First-principles data

HSE06 hybrid DFT predicts that Ag2Ga2Se3S (C2, No. 5) has a theoretical band gap of 1.59 eV. r2SCAN+U predicts that Na2Fe2MoO5 (P-1, No. 2) has a D_calc of 5.11 g cm⁻³. r2SCAN meta-GGA gives Rb2Cd(CO3)2 (R-3m, No. 166) (remark: without LO-TO splitting) a top zone-centre optical mode of 1400 1/cm. r2SCAN+U predicts that Na2Pb4V2O9 (C2) has a D_calc of 6.20 g cm⁻³ and an E_compound − E_competing phases of 160 meV/atom. r2SCAN+U gives ZnMn3O4 (P63mc) a formation energy of -1.89 eV per atom. r2SCAN meta-GGA gives Na4Li (R-3m, No. 166) a D_calc of 0.96 g cm⁻³, an E_coh of 1.15 eV per atom and a total DOS at the Fermi energy of 0.47 per eV per atom. r2SCAN meta-GGA gives Sn substituting for Si in HfTiGe2Si2 (F222) (12.5% Sn) a DOS within ~0.4 eV of EF of 0.334 states/eV per atom. r2SCAN meta-GGA gives the (10-10) La3Mg3Ni2Al surface (P-62m, No. 189) (without spin polarization) a work function Φ of 2.62 eV. PET-OMAD-S (machine-learned potential) predicts that NaHg2 (P6/mmm, No. 191) has an incompressibility of 32 GPa. r2SCAN meta-GGA gives LiSm2IrO6 (P21/c, No. 14) (remark: 4f levels left out) a theoretical minimum direct energy gap of 0.31 eV. r2SCAN meta-GGA predicts that Sr2Sb (I4/mmm, No. 139) has a cell volume per atom of 37.8 Å³/atom. In experiments on Sr2Sb (I4/mmm), the volume is 36.29 Å³/atom (diffraction). HSE06 hybrid DFT gives Sr2LaN2Cl (P-3m1, No. 164) a theoretical band gap of 2.03 eV. DFT (PBE) predicts that vanadium dihydride (Fm-3m, No. 225) (at the lattice parameters of NbH2) has a DOS within ~0.2 eV of EF of 0.650 states/eV per atom, an average vF of 2.575 10⁵ m/s, an electron spin polarization in an energy window around EF of 27.72 % and a maximum spin magnetic moment on a single atom of 1.614 Bohr magnetons. r2SCAN+rVV10 gives Pb2ZrS4 (I4/mmm, No. 139) a net magnetic moment μ of 0.00 μ_B/atom. r2SCAN meta-GGA gives BaPbLaF7 (Imm2) a theoretical band gap of 5.45 eV. r2SCAN meta-GGA gives LiPt2Zn (Fm-3m, No. 225) a net magnetic moment μ of 0.00 μ_B/atom.